First-principles data

With r2SCAN meta-GGA, we obtain for NaMg2IO6 (Pnnm) a magnitude of the Mg quadrupole coupling constant of 4.51 MHz, a highest zero-field quadrupole resonance frequency of the Mg nuclei of 1.34 MHz, an I-site V_zz of -2.79 ×10²¹ V/m², an asymmetry parameter of the electric field gradient at I of 0.31, a magnitude of the I quadrupole coupling constant of 46.4 MHz and a highest zero-field quadrupole resonance frequency of the I nuclei of 13.7 MHz.
With r2SCAN meta-GGA, we obtain for Y2CuAl3 (Cm) a total magnetic moment per atom of 0.09 μ_B/atom.
Calculations on CaSnF6 (R-3) (ion: Mn2+) with a hybrid's calculation of manganese's light (HSE06 ΔSCF on r2SCAN+U's structure, scaled to measurement) yield a luminescence energy of divalent manganese of 2.407 eV.
Calculations on Ba2Pt2Sn (C2/c) with r2SCAN meta-GGA yield a density of states at the Fermi level of 0.63 per eV per atom.
With r2SCAN meta-GGA, we obtain for Zr4InGaN2 (P-6m2) an electron occupation of the 4s subshell per gallium atom of 1.2, a centroid of the occupied Ga 4s PDOS (E_F = 0) of -6.22 eV, an electron occupation of the 4p subshell per gallium atom of 2.2, a centroid of the occupied Ga 4p PDOS (E_F = 0) of -2.39 eV, an electron occupation of the 2p subshell per nitrogen atom of 4.0 and a centroid of the occupied N 2p PDOS (E_F = 0) of -5.37 eV.
Calculations on NaNiP3O9 (R3) with r2SCAN+U yield an avg. spin mag. moment per Ni (own + induced) of 2 Bohr magnetons.
Calculations on a (110)-oriented surface of C24H22Na2O12P4 (P-1) (H (out of H3C2PO) termination above 2 O, HO, half a layer of H, half a layer of H, HC, P, H2C2PO (out of H3C2PO) and C, from the bulk band edges) with HSE06 hybrid DFT yield a CBM depth below vacuum of 3.64 eV.
With r2SCAN meta-GGA, we obtain for KBe4As3 (P4/mmm) a hole effective mass m_h* harmonically averaged over directions of 0.285 m0.
With r2SCAN+rVV10, we obtain for HfO2(010) [Pbca] covered by AlN(11-20) [P63mc] a separation work of 4.75 J m⁻², a shortest nearest-neighbor distance across the interface of 1.76 angstrom and an interface dipole barrier of -0.910 eV.
In experiments on unstrained MgO (Fm-3m), the volume is 9.34 Å³/atom (diffraction). With PET-OMAD-S (machine-learned potential), we obtain for rock salt MgO (-0.8% uniaxial deformation along [110]) an average volume per atom of 9.3 Å3/atom.
Calculations on LiZrIrSi (F-43m) with DFT-LDA yield an electron effective mass of 0.42 m0.
Calculations on ScZr3Al2 (Pnma) with r2SCAN meta-GGA yield a reflectance at 450 nm of 53 %, a reflectance at 550 nm of 56 %, a reflectance at 633 nm of 58 % and a reflectance at 650 nm of 58 %.
With r2SCAN with spin–orbit coupling, we obtain for mobile electrons in Bi(HSeO3)(SeO3) (Cmc21) a S at carrier concentration 1e+18 cm⁻³ and T = 600 K of -637 uV/K, a S at carrier concentration 1e+19 cm⁻³ and T = 600 K of -439 uV/K, a S at carrier concentration 1e+20 cm⁻³ and T = 600 K of -247 uV/K and a S at carrier concentration 1e+21 cm⁻³ and T = 600 K of -87 uV/K.
Calculations on TaIr2Cu (I4/mmm) with PET-MAD-S 1.6 (machine-learned potential) yield an average volume per atom of 14.6 Å3/atom.
With r2SCAN meta-GGA, we obtain for Ru4AlGe3 (P4/mmm) a total magnetic moment per atom of 0.00 μ_B/atom.
With r2SCAN+U, we obtain for Eu4NiTi3O12 (P-1) a total magnetic moment per atom of 1.20 μ_B/atom.